First-principles data

Zr3As4 in I-43d by PBEsol → cell volume per atom 18.8 Å^3/atom
AgNi4Se8 in F-43m, +0.8% strain applied along the [111] axis by r2SCAN+rVV10 → cell volume per atom 19.9 Å^3/atom
AcBr2I in Cmcm by PBEsol → cell volume per atom 32.9 Å^3/atom
W7Ta2 in P-1 by r2SCAN → cell volume per atom 16.3 Å^3/atom
Zr4PtGe in I422 by PBEsol → cell volume per atom 19.6 Å^3/atom
ordered SrI1.5Br0.5 in C2/m by r2SCAN+rVV10 → cell volume per atom 41.5 Å^3/atom
Cs2HgClBr3 in Immm, -0.5% biaxial strain in the (100) plane by PET-OMAD-S (machine-learned potential) → cell volume per atom 37.0 Å^3/atom
BiSbSe2Te in P21/m, at 3 GPa by r2SCAN+rVV10 → cell volume per atom 28.0 Å^3/atom
AgTlSe in Pnma by r2SCAN → cell volume per atom 24.8 Å^3/atom; vs experiment: volume 25.11 Å³/atom (diffraction)
C16H18N4O2 in P-1 by r2SCAN+rVV10 → cell volume per atom 8.4 Å^3/atom; vs experiment: volume 9.10 Å³/atom (296 K, diffraction)
C28H36O2S4Si2 in P-1 by r2SCAN+rVV10 → cell volume per atom 9.8 Å^3/atom
BiZn2Sr6 in Immm by r2SCAN → cell volume per atom 38.6 Å^3/atom